crystal, space group, case, functional, remark, result, measured
tetragonal Pd14Ag4Hg16Cd15S10, "P-4m2, no. 115", -, r2SCAN+rVV10, -, net magnetic moment μ 0.0 μB/atom, -
MgCdS2, P4/mmm, at 12 GPa, PET-OMat-S (machine-learned potential), -, average volume per atom 17 Å³ per atom, -
SrS3, Aea2, "As on S's site, site 4a at 0 0 0.46, in the growth that favours it most", r2SCAN+rVV10 with HSE06 band edges, further charges may be stable, defect formation energy with E_F halfway between the VBM and CBM 0.61 eV, -
cubic Sr2FeRuO6, "Fm-3m, no. 225", -, hybrid DFT (HSE06), -, theoretical energy gap 2.3 eV, -
monoclinic La2ZnPdO6, "P21/c, no. 14", "N-for-O substitution, at (0.26, 0.71, 0.04) on a 4e lattice site", hybrid DFT (HSE06), -, (+1/0) thermodynamic transition level above the valence band edge 1.03 eV; (+1/0) thermodynamic transition level below the conduction band edge 1.91 eV; (0/−1) thermodynamic transition level above the valence band edge 1.88 eV; (0/−1) thermodynamic transition level below the conduction band edge 1.05 eV, -
monoclinic Na2Cr2SbS6, "C2/m, no. 12", -, DFT (r2SCAN), -, conduction-band effective mass at 7° from the a axis 1.6 m_0; m_e* along b 1.9 m_0; electron mass 7° off the ab-plane normal 2.7 m_0, -
rhombohedral Na2FeReO6, "R-3, no. 148", -, DFT (r2SCAN), -, average on-site plus induced spin moment μ_s per Fe 4.91 μ_B, -
orthorhombic Fe4VSe5, "C2221, no. 20", -, r2SCAN+rVV10, -, net magnetic moment μ 0.0 μB/atom, -
"HfO2–SiO2–Al2O3 glass (59.9 mol% HfO2, 27.1 mol% SiO2, 13 mol% Al2O3)", -, -, r2SCAN+rVV10, a learned potential made the glass; this method failed its lab check; its conductivities tend to be low, κ at 300 K in the Allen-Feldman model 0.731 W/(m·K); thermal diffusivity D at T = 300 K 0.315 mm²/s, -
MgO (110) covered by In (101), -, -, r2SCAN+rVV10, -, vertical distance across the interface 2.45 Å, -
orthorhombic Sc3PdGa, "Cmcm, no. 63", -, DFT (r2SCAN), -, "resistivity × MFP, worst axis 101 ×10⁻¹⁶ Ω m²", -
ScGa2/6H-SiC (000-1) interface, -, -, DFT (r2SCAN), -, interfacial energy 1.53 J/m², -
monoclinic CaZnAs, "C2/m, no. 12", -, DFT (r2SCAN), -, formation energy relative to the convex hull 121 meV per atom; cohesive energy per atom 3.00 eV per atom; density 4.75 g/cm³, -
triclinic C11H11CdN3O8, "P-1, no. 2", -, r2SCAN+rVV10, -, C44 9.9 GPa; C55 11.7 GPa; C66 20.5 GPa; C14 3.3 GPa; C15 -0.5 GPa; C16 -16.1 GPa, -
orthorhombic FeCo4Pt5, "Pmmm, no. 47", "(110) face, 4.3 Å thick layer", DFT (r2SCAN), -, net magnetic moment μ 1.4 μB/atom, -
tetragonal Y5CoAg4, "P4/mmm, no. 123", -, hybrid DFT (HSE06), -, theoretical energy gap 0.0 eV, -
rhombohedral Zr2Rh3Sn2, "R3m, no. 160", -, DFT (r2SCAN), -, mean Zr Bader volume 14.0 Å³; mean Rh Bader volume 20.3 Å³; mean Sn Bader volume 20.9 Å³, -
tetragonal calcium wolframate, -, -, PBE+U, the highest polar mode's, ν_TO(Γ) 763 cm-1, -
Na2CoF4, Pbam, -, r2SCAN+U, -, net magnetic moment μ 0.0 μB/atom, -
Rb3Y3HfS8, R-3m, -, r2SCAN+rVV10, -, mean Bader effective charge Q_B of Rb 0.82 e; mean Bader effective charge Q_B of Y 2.03 e; mean Bader effective charge Q_B of Hf 2.29 e; mean Bader effective charge Q_B of S -1.35 e, -
monoclinic Na4MgSi2Se6, "C2, no. 5", -, DFT (r2SCAN), -, static dielectric constant κ 10, -
orthorhombic RbPaF6, "Cmme, no. 67", under an applied pressure of 5 GPa, rVV10, -, average volume per atom 16 Å³ per atom, RbPaF6 (Cmme) at ambient pressure: volume 17.73 Å³/atom (diffraction)
rhombohedral MgAl4VO8, "R3m, no. 160", -, r2SCAN+U shifted to the HSE06 gap, -, theoretical offset of the absorption onset above the band gap 2.65 eV; photon energy at which the direct absorption coefficient reaches 10 μm⁻¹ 7.26 eV; direct absorption coefficient at 589 nm 0.00 per μm; η_max of an ideal 0.5 μm thick solar cell (direct transitions only) 1.1 %, -
monoclinic Sr2ScSbO6, -, "vacant O site, at (0.31, 0.23, 0.03) on a 4e lattice site", r2SCAN with HSE06 band edges, further charges may be stable, "zero-phonon line (ZPL) for electron capture at q = +1 3.08 eV; relaxation energy E_rel (electron capture, initial charge +1) 1.30 eV; mean phonon energy of the q → q − 1 electron-capture transition with q = +1 60 meV; lower bound to the Huang-Rhys S factor for electron capture at a centre in charge state +1 21.8; classical nonradiative multiphonon (NMP) barrier for electron capture in charge state +1 0.61 eV; luminescence peak if a centre of charge +1 captures an electron radiatively 1.78 eV", -
trigonal GdZnAlGe2, "P3m1, no. 156", -, DFT (PBEsol), the magnetic order is undecided, largest local moment 6.91 μ_B; saturation magnetization 0.80 T; spin polarization ratio at the Fermi energy (absolute value) 44 %; energy gain of the FM state over the most stable alternative spin configuration 4 meV per magnetic atom, -
triclinic ordered Mg0.5Cd0.5GeP1.5As0.5, "P1, no. 1", uniaxial [010] strain of +1.5%, DFT (r2SCAN), -, static dielectric constant κ 12, -
Cu6Au5Ga, Cmmm, -, DFT (r2SCAN), -, C44 56.5 GPa; C55 56.1 GPa; C66 33.2 GPa, -
AuSi7(P2O7)8, P-1, -, DFT (r2SCAN), -, ΔE_f -2.4 eV per atom, -
orthorhombic CsNa2BO3, "Pmmn, no. 59", -, DFT (r2SCAN), -, ε_∞ 2.73; phonon contribution to the static permittivity 4.47; refractive index 1.65; birefringence Δn 0.036; normal-incidence reflectance below the band gap 0.061; α_el 8.79 Å³ per formula unit, -
ScTeS, Cmcm, -, r2SCAN+rVV10, "metallic, and in good metals electrons carry most of the heat", "κ_e at 300 K (Wiedemann–Franz, r2SCAN) 20 W/(m·K); bulk-to-shear modulus ratio 2.05; speed of longitudinal sound waves 4.38 km/s; v_t 2.38 km/s; mean sound speed 2.66 km/s; θ_D 271 K; minimum lattice thermal conductivity κ_min 0.60 W/(m·K)", -
Sc3Ni2Zn9, Immm, -, DFT (r2SCAN), -, energy width ΔE of the hyperbolic window 0.00 eV; average interband ε₂ between 800 and 2500 nm 43, -
monoclinic Li6Ho(BO3)3, "P21/c, no. 14", "vacant Li site, at (0.43, 0.0, 0.32) on a 4e lattice site", r2SCAN with HSE06 band edges, further charges may be stable, "zero-phonon line (ZPL) for electron capture at q = 0 4.97 eV; relaxation energy E_rel (electron capture, initial charge 0) 1.67 eV; mean phonon energy of the q → q − 1 electron-capture transition with q = 0 90 meV; lower bound to the Huang-Rhys S factor for electron capture at a centre in charge state 0 18.5; classical nonradiative multiphonon (NMP) barrier for electron capture in charge state 0 1.64 eV; luminescence peak if a centre of charge 0 captures an electron radiatively 3.31 eV", -